{"compound": "rhombohedral SrNiF6 (strontium nickel fluoride)", "space_group": "R-3m", "system": "sodium-on-strontium substitution, in the growth that favours it most", "method": "r²SCAN with HSE06 band edges", "remark": "further charges may be stable", "defect formation energy of the 0 charge state for EF at the valence band edge [eV]": 2.36, "defect formation energy of the -1 charge state for EF at the valence band edge [eV]": 3.60}
{"compound": "6H-RbZnF3", "system": "valence-band holes", "method": "HSE06 + spin-orbit coupling", "remark": "The holes are so heavy that they may hop rather than move in bands, which the calculation assumes", "thermopower at 900 K for a doping level of 1e+18 cm⁻³ [μV K⁻¹]": 854, "thermopower at 900 K for a doping level of 1e+19 cm⁻³ [μV K⁻¹]": 656, "thermopower at 900 K for a doping level of 1e+20 cm⁻³ [μV K⁻¹]": 457, "thermopower at 900 K for a doping level of 1e+21 cm⁻³ [μV K⁻¹]": 256}
{"compound": "orthorhombic Ca2MoO4 (calcium molybdenum oxide)", "space_group": "Cmce", "system": "at 8 GPa", "method": "PBEsol+DMFT", "max. long-lived d moment (PM state) [μB]": 0.666, "maximum instantaneous local moment of a d shell [μB]": 1.791, "quasiparticle mass enhancement factor m*/mb": 1.735}
{"compound": "orthorhombic TaMoTe4 (tantalum molybdenum telluride)", "space_group": "Pmn21", "method": "r²SCAN+rVV10", "elastic constant C44 [GPa]": 3.4, "elastic constant C55 [GPa]": 25.3, "elastic constant C66 [GPa]": 45.5}
{"compound": "β-Li2BeSiO4", "method": "a fit to the RPA's screening (on r²SCAN's bands)", "screening parameter [Å⁻¹]": 1.46}
{"compound": "monoclinic C7H7NO6Zn", "space_group": "C2/c", "method": "r²SCAN+rVV10", "B/G ratio": 1.99, "vl [km/s]": 5.14, "transverse speed of sound [km/s]": 2.82, "average speed of sound [km/s]": 3.15, "characteristic Debye temperature Θ [K]": 449, "lower limit of lattice thermal conductivity [W m⁻¹ K⁻¹]": 1.4}
{"compound": "monoclinic LiGdP4O12", "space_group": "C2/c", "method": "r2SCAN meta-GGA", "cv at 298 K [kJ/(kg K)]": 0.584}
{"compound": "rhombohedral La8SiTe4S3", "space_group": "R-3m", "method": "r²SCAN+rVV10", "density [g cm⁻³]": 6.03, "formation energy with respect to competing phases [meV/atom]": 13, "crystal binding energy relative to isolated atoms [eV/atom]": 5.59, "DOS at EF [per eV per atom]": 0.47}
{"compound": "CdI2-type GeI2", "space_group": "P-3m1", "expt.": "band gap 2.59 eV (optical measurement)", "method": "r²SCAN+rVV10", "theoretical minimum direct band gap with spin-orbit coupling [eV]": 2.05}
{"compound": "antiperovskite Nd3AlC", "method": "r2SCAN meta-GGA", "unscreened plasma energy of the conduction electrons [eV]": 1.83, "ħω of the lowest plasmon [eV]": 7.26, "solar absorptance αs (opaque) [%]": 50, "VLT (10 nm film) [%]": 21, "mean interband ε″ (800–2500 nm)": 23}
{"compound": "tetragonal La2Pd4AuP3 (lanthanum palladium gold phosphide)", "space_group": "P-4m2", "method": "r2SCAN meta-GGA", "density [g cm⁻³]": 8.83}
{"compound": "orthorhombic Y-Hf-Au compound YHfAu6", "space_group": "Pmm2", "method": "r2SCAN meta-GGA", "V/N [Å3/atom]": 19}
{"compound": "Ca5AgZn2", "space_group": "I4/mcm", "method": "r2SCAN meta-GGA", "formation enthalpy [eV/atom]": -0.2}
{"compound": "In0.625Al0.25Ga0.125As/AlAs0.5625Sb0.4375 on InP(001)", "method": "HSE06 + spin-orbit coupling", "conduction band step from In0.625Al0.25Ga0.125As to AlAs0.5625Sb0.4375 [eV]": 0.639, "valence band step from AlAs0.5625Sb0.4375 to In0.625Al0.25Ga0.125As [eV]": -0.0109, "theoretical Eg(In0.625Al0.25Ga0.125As) [eV]": 0.924, "theoretical Eg(AlAs0.5625Sb0.4375) [eV]": 1.55}
{"compound": "orthorhombic La-Y-Al compound LaY2Al", "space_group": "Immm", "method": "r2SCAN meta-GGA", "occupation n_5d per La atom": 2.3, "EF-referenced center of mass of the occupied La 5d partial DOS [eV]": -1.19, "occupation n_4f per La atom": 0.1, "EF-referenced center of mass of the occupied La 4f partial DOS [eV]": -0.73, "occupation n_4d per Y atom": 2.0, "EF-referenced center of mass of the occupied Y 4d partial DOS [eV]": -1.00}
{"compound": "hexagonal ZrS2 (zirconium sulfide)", "space_group": "P63mc", "system": "at 300 K", "method": "r²SCAN+rVV10", "percentage ratio of third-order to harmonic forces under classical thermal sampling": 17, "four-phonon scattering as a percentage of all scattering of heat-carrying phonons": 8, "coherences' conductivity κC as a percentage of total lattice thermal conductivity": 1}
{"compound": "rhombohedral GeTe", "space_group": "R-3m", "expt.": "GeTe (R3m): formation enthalpy -33.5 kJ/mol", "method": "r²SCAN+rVV10", "formation enthalpy [eV/atom]": -0.1}
{"compound": "La7GeBi2N2", "space_group": "I4/mmm", "method": "r²SCAN+rVV10", "V/N [Å3/atom]": 28}
{"compound": "orthorhombic Sc-Cr-Ru compound Sc5CrRu6", "space_group": "Immm", "system": "99Ru Mössbauer parameters", "method": "r2SCAN meta-GGA", "mean isomer shift δ with respect to metallic ruthenium [mm/s]": -0.10}
{"compound": "monoclinic ThPo2Cl2", "space_group": "C2/m", "method": "r²SCAN+rVV10", "unscreened plasma energy of the conduction electrons [eV]": 3.63, "lowest of the three principal unscreened plasma energies [eV]": 0.13, "ħω of the lowest plasmon [eV]": 3.79, "width of the transparent window on the high-energy side of the plasmon [eV]": 0.00, "solar absorptance αs (opaque) [%]": 61}
{"compound": "Fm-3m ThSe(100) on I-42m Cu2CdSiTe4(001)", "method": "r²SCAN+rVV10", "remark": "this method failed a lab check: work of separation", "separation work [J/m2]": 1.10}
{"compound": "Na2CaZrSi2O7F2", "space_group": "P21/c", "expt.": "density 3.33 g/cm³ (burpalite)", "method": "r2SCAN meta-GGA", "convex hull distance ΔE_hull [meV/atom]": 0.0, "crystal binding energy relative to isolated atoms [eV/atom]": 5.98, "density [g cm⁻³]": 3.33}
{"compound": "monoclinic La-Pt-Au compound La3Pt2Au4", "space_group": "C2/m", "method": "r2SCAN meta-GGA", "ħω_p [eV]": 3.59, "root-mean-square Fermi velocity [×10⁵ m/s]": 4.73, "λ × ρ0 [×10⁻¹⁶ Ω m²]": 19.4, "minimum plasma frequency [eV]": 3.07, "max. plasma freq. [eV]": 4.03, "resistivity–mean free path product along the best axis [×10⁻¹⁶ Ω m²]": 15.5}
{"compound": "monoclinic Sr2Pb3SnSe6 (strontium lead tin selenide)", "space_group": "C2/m", "method": "r²SCAN+rVV10", "V/N [Å3/atom]": 29}